DFT results

Calculations on PdRhBaAs2 (I-4m2) with DFT-r2SCAN yield a 4s orbital population per As atom (occupied states) of 1.7, a normalized first moment of the occupied As 4s projected density of states about E_F of -11.63 eV, a 4p orbital population per As atom (occupied states) of 3.8 and a normalized first moment of the occupied As 4p projected density of states about E_F of -3.79 eV. With r2SCAN+U, we obtain for Rb2CoO3 (Cmce) an energy above the hull (EAH) of 0.0 meV per atom and a calculated density of 4.06 g/cm3. Calculations on SnAg2BaSe2S2 (C2) with r2SCAN+rVV10 yield a K/G of 2.46, a longitudinal wave velocity of 3.32 km s⁻¹, a S-wave velocity V_S of 1.71 km s⁻¹, a mean sound velocity v_m of 1.91 km s⁻¹, a Debye temperature θ_D of 191 K and a minimum lattice thermal conductivity of 0.42 W m⁻¹ K⁻¹. With r2SCAN+rVV10 with HSE06 band edges, we obtain for I4/mcm W5Si3(110) on Fm-3m BaF2(110) (remark: this method failed a lab check: a barrier's change between two metals on one substrate) a Φ_Bn of 2.87 eV and a Φ_Bp of 5.96 eV. With DFT-r2SCAN, we obtain for CuPdRhMg3Y3 (P-6) a plasma frequency ω_p of 3.18 eV, a Fermi-surface rms average of v_F of 3.13 ×10⁵ m/s, a figure of merit ρ_0λ of 18.9 ×10⁻¹⁶ Ω m², a smallest principal plasma frequency of 2.58 eV, a largest intraband plasma frequency of 4.13 eV and a figure of merit ρλ along the optimal transport axis of 10.9 ×10⁻¹⁶ Ω m². With DFT-HSE06, we obtain for neutral V_O in α-magnesium orthogermanate a M_tot(with vacancy) − M_tot(pristine) of 0.00 μB. With DFT-r2SCAN, we obtain for Hg2Mo2O7 (P-1) a hole effective mass m_h* at 16° to the [1−10] axis of 1.0 m₀, a hole effective mass m_h* at 15° to the [10−1] axis of 3.2 m₀ and a hole effective mass m_h* at 12° to the [111] axis of 11 m₀. Measurements on Li2ZrO3 (C2/c) find a smallest direct gap of 5.5 eV (powder, UV-vis diffuse reflectance). Calculations on lithium zirconium oxide (Li2ZrO3) (Cmmm) with SCAN0 yield a calculated lowest direct bandgap of 6.970 eV. In the lab, unstrained ZrS (NaCl type, Fm-3m) shows a band gap of 0 eV (a metal, no gap). Calculations on zirconium monosulfide (ZrS) (P4/nmm) (-1% biaxial strain in the (001) plane) with DFT-HSE06 yield a calculated band gap of 0.0 eV. With r2SCAN+U, we obtain for CuNi2TeO6 (P1) (at 300 K) an a-axis lattice thermal conductivity of 9.2 W m⁻¹ K⁻¹, a lattice thermal conductivity along [010] of 8.3 W m⁻¹ K⁻¹ and a κ_L along c of 8.8 W m⁻¹ K⁻¹. With r2SCANh, we obtain for Ta8Zn15CaN24 (P1) a calculated band gap including spin-orbit coupling of 3.45 eV, a calculated density of 7.59 g/cm3 and a ΔE vs. competing phases of 13 meV per atom. With r2SCAN+rVV10 and r2SCAN, we obtain for ZnV2O2F8 (P-1) a position of the strongest infrared absorption band of 574 cm⁻¹, an intensity of the strongest infrared line of 1471 km/mol, a total IR intensity of 4569 km/mol and a wavenumber of the highest-lying longitudinal polar phonon of 1143 cm⁻¹. Calculations on Ag2CePbCl8 (P2/m) with r2SCAN+rVV10 yield a volume per atom of 27 Å^3/atom. Calculations on NbMo5PtIr (Pmm2) with AM05 yield an electronic density of states near the Fermi level (within about 0.2 eV) of 1.201 states/eV per atom. With DFT-HSE06, we obtain for NaBa2Ni3O6 (C2/m) a calculated band gap of 1.9 eV. With r2SCAN+U and HSE06, we obtain for MnSbO4 (Cmmm) a static dielectric constant ε_0 of 11. With DFT-r2SCAN, we obtain for PZT 25/75 (Pb4ZrTi3O12) (I4mm) a (s11 + s12) at T = 0 K of 7.40 1/TPa, an elastic compliance constant s13 at T = 0 K of -9.59 1/TPa and an elastic compliance constant s33 at T = 0 K of 42.8 1/TPa. Calculations on the (0001) surface of Sc4S (R-3m) with r2SCAN+rVV10 yield an E_vac − E_F of 3.7 eV. Calculations on Co2NiLi3O6 (C2/m) with r2SCAN+U yield an energy above the hull (EAH) of 12 meV per atom and a calculated density of 5.00 g/cm3. With DFT-r2SCAN, we obtain for Ag3YLa2 (P4/mmm) a λ_dip (reflectance) of 550 nm and a reflectivity at the dip wavelength of 41 %. Calculations on TaAl2C3 (P-3m1) (-1% biaxial strain in the (10-10) plane) with DFT-PBEsol yield a lowest zone-center optical phonon frequency (negative if imaginary) of 84.39 cm⁻¹. Calculations on MgCaK2H6 (Fm-3m) with DFT-r2SCAN yield a Mg–H nearest-neighbor distance of 1.98 Å, a Ca–H nearest-neighbor distance of 2.23 Å and a K–H nearest-neighbor distance of 2.98 Å. Calculations on RhIrSb6 (C2/m) with r2SCAN+rVV10 yield an Ir–Sb nearest-neighbor distance of 2.62 Å and a Rh–Sb nearest-neighbor distance of 2.62 Å. Calculations on CaFe2Se4O12 (P1) with r2SCAN+U yield a formation enthalpy of -1.4 eV/atom. With r2SCAN + SOC, we obtain for electrons in Sr4BiNTe (I4mm) (remark: The undoped crystal's own electrons and holes change the coefficient by 10 μV/K or more up to 10¹⁸ per cm³ at 900 K, and the second set's often at heavier doping and lower temperature too. Those values hang on the gap, and on giving electrons and holes the same relaxation time. r2SCAN usually makes a gap too narrow. HSE06 gives these bands a gap of 0.94 eV) a Seebeck coefficient S at T = 300 K and doping concentration 1e+18 cm⁻³ of -366 μV K⁻¹, a Seebeck coefficient S at T = 300 K and doping concentration 1e+19 cm⁻³ of -180 μV K⁻¹ and a Seebeck coefficient S at T = 300 K and doping concentration 1e+20 cm⁻³ of -56 μV K⁻¹. Calculations on PbAg2SeTe2 (Cmc2_1) with HISS (remark: doubtful) yield a calculated band gap of 0.3 eV. With DFT-r2SCAN, we obtain for CuNd3SiS7 (P6_3) (at 600 K) a phononic part of the thermal conductivity of 1.4 W m⁻¹ K⁻¹, a monoisotopic lattice thermal conductivity of 1.4 W m⁻¹ K⁻¹, a κ_lat (grain size 100 nm) of 1.1 W m⁻¹ K⁻¹, a lattice contribution to the thermal diffusivity of 0.74 mm²/s, an isochoric volumetric heat capacity of 1.86 MJ/(m³ K) and a heat-capacity-weighted relative anharmonic linewidth (% of phonon frequency) of 3.4. Calculations on strontium hexafluorozirconate (SrZrF6) (R-3m) with DFT-r2SCAN yield a 4d orbital population per Zr atom (occupied states) of 1.5, a zirconium 4d band centre (filled states only, valence band top at zero) of -2.75 eV, a 2p orbital population per F atom (occupied states) of 5.6 and a fluorine 2p band centre (filled states only, valence band top at zero) of -1.64 eV. Calculations on Li2UBr6 (C2/m) with r2SCAN+U yield a K_0 of 12 GPa. With DFT-r2SCAN, we obtain for a (11-20)-oriented surface of NbRbCl6 (R-3) (4.7 Å film) a γ_surf of 0.1 J m⁻². Calculations on WAlO4 (I41/a) with DFT-PBEsol yield an electronic density of states near the Fermi level (within about 0.4 eV) of 0.458 states/eV per atom and an energy relative to the C2/m ordering of 127.5 meV per atom. With DFT-r2SCAN, we obtain for InFe4Sc (F-43m) a 5p orbital population per In atom (occupied states) of 2.8 and a normalized first moment of the occupied In 5p projected density of states about E_F of -3.25 eV.